The silicon–hafnium complex (SiIn–HfIn) in bixbyite indium oxide (space group Ia-3, no. 206) was studied in r²SCAN, where its lowest calculated energy vs. the NN pair (charge +2, separation 5.08 Å) equals 0.24 eV and its lowest calculated energy vs. the NN pair (charge +2, separation 5.13 Å) equals 0.23 eV.
Ti3MnCo4 (space group R-3m, no. 166) was studied in r²SCAN (remark: metallic, and in good metals electrons carry most of the heat), where its Pugh ratio (K/G) equals 1.68, its speed of sound (longitudinal) equals 6.51 km/s, its speed of sound (transverse waves) equals 3.75 km/s, its Debye velocity equals 4.16 km/s, its θ_Debye equals 528 K and its minimum lattice thermal conductivity equals 1.4 W/(m K).
Within r²SCAN, SrAgScSe3 (space group P21/m, no. 11) is found to have a theoretical lowest direct bandgap of 1.02 eV.
Experiment gives ZnMoO4 (P-1) at ambient pressure a volume of 14.27 Å³/atom (diffraction). ZnMoO4 (space group I41/a) (at 4 GPa) was studied in B1WC, where its volume per atom equals 10.4 A^3/atom.